{"compound": "Sr3Rh2O7", "space_group": "I4/mmm", "method": "r²SCAN", "remark": "the magnetic order is undecided", "largest atomic moment [μB]": 0.58, "magnetisation [T]": 0.16, "size of the spin polarisation at Fermi level [%]": 91, "lead of parallel spins over the best other order [meV per magnetic atom]": 0.0}
{"compound": "tetragonal K₄Na₂Al₂H₁₁", "space_group": "P4mm, tetragonal", "method": "r²SCAN", "energy above competing phases [meV/atom]": 32, "cohesive energy [eV/atom]": 2.32}
{"compound": "PaO2Cl", "space_group": "Cmcm", "method": "r2SCAN+rVV10", "density [g/cm³]": 6.35, "cohesive energy [eV/atom]": 6.88}
{"compound": "monoclinic KPdPb", "space_group": "P2₁/m, monoclinic", "method": "r²SCAN", "formation energy [eV per atom]": -0.3}
{"compound": "zincblende BeSe", "system": "pressurized to 10 GPa", "method": "MACE-MPA-0+D3(BJ) (machine-learned potential)", "remark": "without LO-TO splitting", "highest zone-center phonon [cm⁻¹]": 539, "lab value": "BeSe (F-43m): highest zone-centre phonon 501 cm⁻¹ (film, Raman scattering)"}
{"compound": "defect chalcopyrite ZnGa₂Se₄", "system": "gap: HSE06, wavelength: 2000, thickness: 500", "method": "r2SCAN+rVV10 with independent particles and HSE06's gap, where absorption reaches 1 per μm", "photon energy at which absorption reaches 1 per μm [eV]": 2.61}
{"compound": "trigonal AgNiSn₂", "space_group": "P3̄m1, trigonal", "method": "GGA-PBEsol", "elastic Debye temperature [K]": 259.3}
{"compound": "alpha-Sc", "system": "-3% uniaxial strain parallel to [0001]", "method": "r²SCAN", "volume [Å³ per atom]": 24, "lab value": "unstrained Sc (P63/mmc): volume 24.97 Å³/atom (diffraction)"}
{"compound": "orthorhombic NaMgSb", "space_group": "Cmc2₁, orthorhombic", "method": "GGA-PBEsol", "remark": "doubtful", "static dielectric constant": 13}
{"compound": "Li2TlAlS4", "space_group": "I-42m", "method": "r2SCAN+rVV10, under hydrostatic pressure", "bulk modulus under hydrostatic pressure [GPa]": 47}
{"compound": "tetragonal RbPd₂Sb₂", "space_group": "I4/mmm, tetragonal", "method": "r²SCAN", "magnetic moment [μB per atom]": 0.0}
{"compound": "orthorhombic Li₇N₂F", "space_group": "Cmmm, orthorhombic", "method": "r2SCANh", "volume [Å³ per atom]": 10}
{"compound": "Cd3AsAt3", "space_group": "Pmm2", "method": "r2SCAN+rVV10", "density [g/cm³]": 6.50, "energy above competing phases [meV/atom]": 7}
{"compound": "PbSb2O6-type CaSb₂O₆", "space_group": "P3̄1m, trigonal", "method": "r2SCAN+rVV10", "density [g/cm³]": 5.30, "energy above competing phases [meV/atom]": -65, "cohesive energy [eV/atom]": 4.90}
{"compound": "Hf3BPb", "space_group": "Pm-3m", "method": "GGA-PBEsol", "remark": "without LO-TO splitting", "highest zone-center phonon [cm⁻¹]": 610}
{"compound": "orthorhombic La₂Pt₂Sn", "space_group": "Cmcm, orthorhombic", "method": "r²SCAN", "density [g/cm³]": 10.01, "energy above competing phases [meV/atom]": 75, "cohesive energy [eV/atom]": 5.63, "states at Fermi level [per eV per atom]": 0.64}
{"compound": "tetragonal LiAlSiTe₄", "space_group": "I4̄, tetragonal", "method": "r2SCAN+rVV10", "formation energy [eV per atom]": -0.5}
{"compound": "BiUTe", "space_group": "I4/mmm", "method": "r2SCAN+rVV10", "density [g/cm³]": 10.39, "cohesive energy [eV/atom]": 4.48, "states at Fermi level [per eV per atom]": 0.416}
{"compound": "cubic Ca₄Te₃Se", "space_group": "Pm3̄m, cubic", "method": "GGA-PBEsol", "density [g/cm³]": 4.336, "mean distance to the nearest neighbour [Å]": 3.100, "lattice constant a [Å]": 6.199, "mean distance from Se to its 6 nearest neighbours [Å]": 3.100, "mean distance from Te to its 6 nearest neighbours [Å]": 3.100}
{"compound": "PdO2", "space_group": "P-3m1", "system": "(0001) surface", "method": "rev-vdW-DF2", "surface energy [J/m²]": 0.2}
{"compound": "tetragonal Tl₂CdCl₄", "space_group": "I4/mmm, tetragonal", "method": "vdW-DF2", "electron effective mass [electron masses]": 0.46}
{"compound": "Ti2MoAl5", "space_group": "P4/mmm", "method": "GGA-PBEsol", "remark": "without LO-TO splitting", "highest zone-center phonon [cm⁻¹]": 350}
{"compound": "hexagonal BaGe₂", "space_group": "P6/mmm, hexagonal", "method": "r2SCAN, for the best-conducting or the mean polarisation", "energy of the lowest plasmon for the best-conducting or the mean polarisation [eV]": 11.48}
{"compound": "rocksalt CsBr", "space_group": "Fm3̄m, cubic", "method": "GGA-PBE", "volume [Å³ per atom]": 50}
{"compound": "orthorhombic BiThN₂I", "space_group": "Cmcm, orthorhombic", "method": "r2SCAN+rVV10", "calculated least direct gap [eV]": 1.94}
{"compound": "cubic La₃TlC", "space_group": "Pm3̄m, cubic", "method": "r2SCANh", "volume [Å³ per atom]": 29}
{"compound": "monoclinic HfO₂", "method": "GGA-PBE", "magnetic moment [μB per atom]": 0.0}
{"compound": "monoclinic BiB₂AsO₆", "space_group": "Pc, monoclinic", "method": "HSE", "calculated band gap [eV]": 5.4}
{"compound": "hexagonal CsAu₄", "space_group": "P6₃/mmc, hexagonal", "method": "r2SCAN+rVV10", "formation energy [eV per atom]": -0.1}
{"compound": "orthorhombic Tl₃VO₄", "space_group": "Imm2, orthorhombic", "method": "DD-r2SCANH with spin-orbit coupling", "calculated band gap [eV]": 3.8}
{"compound": "rhombohedral Y₂MoBe₄S", "space_group": "R3̄m, rhombohedral", "method": "r²SCAN", "density [g/cm³]": 4.66, "energy above competing phases [meV/atom]": 75, "cohesive energy [eV/atom]": 4.67, "states at Fermi level [per eV per atom]": 0.38}
{"compound": "rhombohedral KCrTe₂", "space_group": "R3̄m, rhombohedral", "method": "HSE", "calculated least direct gap [eV]": 1.40}